DFT results

crystal	space group	functional	result	measured
PbCu6O8	Fm-3m	r2SCAN	density 6.04 g/cm³; cohesive energy 4.06 eV/atom	density 6.1 g/cm³ (murdochite, calculated from unit cell, X-ray)
monoclinic V3O7	P21/m, No. 11	r2SCAN+rVV10	density 3.59 g/cm³; energy above competing phases 36 meV/atom; cohesive energy 6.00 eV/atom; states at Fermi level 0.14 per eV per atom	V3O7 (C2/c): density 3.58 g/cm³
tetragonal PtIrUSi2	P4/nmm, No. 129	r2SCAN	density 13.30 g/cm³; energy above competing phases -26 meV/atom; cohesive energy 6.52 eV/atom; states at Fermi level 0.31 per eV per atom	-
tetragonal BaF2	P4/nmm, No. 129	r2SCAN	density 5.36 g/cm³; energy above competing phases 57 meV/atom; cohesive energy 5.39 eV/atom	BaF2 (Fm-3m): cohesive energy 5.31 eV per atom (heats of formation); BaF2 (phase not stated): density 4.89 g/cm³ (cubic)
trigonal AlBS3	P-31m, No. 162	r2SCAN+D4	density 2.52 g/cm³; energy above competing phases 79 meV/atom	-
RbWPN4	P63	r2SCAN	density 4.93 g/cm³; energy above competing phases -25 meV/atom; cohesive energy 5.14 eV/atom	-
B2 TiCo	Pm-3m	r2SCAN	density 6.65 g/cm³; energy above competing phases -78 meV/atom; cohesive energy 5.11 eV/atom; states at Fermi level 0.58 per eV per atom	-
hexagonal Mg6Ca7	P6/mmm, No. 191	r2SCAN	density 1.64 g/cm³; energy above competing phases 65 meV/atom; cohesive energy 1.94 eV/atom; states at Fermi level 0.83 per eV per atom	-
tetragonal PbO	P4/nmm, No. 129	r2SCAN	density 8.70 g/cm³	density 9.3 g/cm³ (litharge (tetragonal))
orthorhombic As2O3	Pna21, No. 33	r2SCAN+D4	density 3.98 g/cm³	As2O3 (arsenolite, Fd-3m): density 3.86 g/cm³ (298 K)
monoclinic CoCsO2	Cc, No. 9	r2SCAN+U	density 4.31 g/cm³	-
MgSnI4	P2/c	r2SCAN+rVV10	density 4.76 g/cm³; energy above competing phases 11 meV/atom; cohesive energy 2.71 eV/atom	-
tetragonal Co2CaGe2	I4/mmm, No. 139	r2SCAN	density 6.32 g/cm³; cohesive energy 4.26 eV/atom; states at Fermi level 0.33 per eV per atom	-
hexagonal AlBa2Si3	P-6m2, No. 187	r2SCAN	density 4.00 g/cm³; energy above competing phases 25 meV/atom; cohesive energy 4.05 eV/atom; states at Fermi level 0.45 per eV per atom	-
tetragonal Al4Ga2AuCs	P4/mmm, No. 123	r2SCAN+rVV10	density 5.64 g/cm³; cohesive energy 3.37 eV/atom; states at Fermi level 0.271 per eV per atom	-
AcAuNb2O7	P4/mmm	r2SCAN	density 6.46 g/cm³; energy above competing phases 60 meV/atom; cohesive energy 6.33 eV/atom	-
orthorhombic Sr2Si	Pnma, No. 62	PBEsol	density 3.506 g/cm³; mean distance to the nearest neighbour 3.167 Å; lattice constant a 7.972 Å; lattice constant b 5.093 Å; lattice constant c 9.487 Å; mean distance from the Si site to its 9 nearest neighbours 3.362 Å	a = 8.13, b = 5.16, c = 9.54 Å (diffraction, on the paper's own axes)
InNbO3	R3m	r2SCAN	density 6.19 g/cm³; energy above competing phases 180 meV/atom; cohesive energy 5.64 eV/atom	-
orthorhombic UPaBaO6	P212121, No. 19	r2SCAN+U	density 7.56 g/cm³; energy above competing phases 18 meV/atom	-
tetragonal Os2NaP2	I4/mmm, No. 139	r2SCAN+rVV10	density 10.02 g/cm³; energy above competing phases 40 meV/atom; cohesive energy 5.47 eV/atom; states at Fermi level 0.50 per eV per atom	-
MgBeC	P4/nmm	r2SCAN+rVV10	density 2.55 g/cm³; cohesive energy 4.24 eV/atom	-
rhombohedral TiGeF6	R-3, No. 148	r2SCAN+rVV10	density 3.58 g/cm³; energy above competing phases 43 meV/atom; cohesive energy 4.86 eV/atom	-
Cs2MgPb	P4/nmm	r2SCAN	density 3.83 g/cm³; energy above competing phases 26 meV/atom; cohesive energy 1.65 eV/atom; states at Fermi level 0.77 per eV per atom	-
orthorhombic MnTiB	Pnma, No. 62	r2SCAN	density 5.79 g/cm³; cohesive energy 5.27 eV/atom; states at Fermi level 0.448 per eV per atom	-
rhombohedral SnAu2Sb3	R-3, No. 148	r2SCAN+rVV10	density 9.76 g/cm³; energy above competing phases 26 meV/atom; cohesive energy 3.31 eV/atom; states at Fermi level 0.44 per eV per atom	-
monoclinic Pb3O2Te	P21/m, No. 11	PBE	density 8.07 g/cm³; energy above competing phases 14 meV/atom; cohesive energy 3.77 eV/atom	-
cubic FeSr2SiO6	Fm-3m, No. 225	PBE+U	density 5.18 g/cm³; states at Fermi level 0.31 per eV per atom	-
CuAl2-type In2Cu	I4/mcm, No. 140	r2SCAN	density 8.33 g/cm³; energy above competing phases 54 meV/atom; cohesive energy 2.92 eV/atom; states at Fermi level 0.35 per eV per atom	-
tetragonal ZnRh3	I4/mmm, No. 139	r2SCAN	density 11.43 g/cm³; energy above competing phases 16 meV/atom; cohesive energy 4.65 eV/atom; states at Fermi level 0.65 per eV per atom	-
icosahedral boron arsenide (B6As)	-	r2SCAN	density 3.59 g/cm³; energy above competing phases -180 meV/atom; cohesive energy 5.93 eV/atom	density 3.59 g/cm³ (boron carbide type, rhombohedral, 300 K, pycnometric)
rhombohedral In2NP	R3m, No. 160	r2SCAN	density 5.593 g/cm³; mean distance to the nearest neighbour 2.274 Å; lattice constant a 3.839 Å; lattice constant c 19.16 Å; mean distance from the P site to its 4 nearest neighbours 2.485 Å	-
orthorhombic Al2Co3Si2	Cmmm, No. 65	r2SCAN	density 5.74 g/cm³; cohesive energy 4.83 eV/atom; states at Fermi level 0.38 per eV per atom	-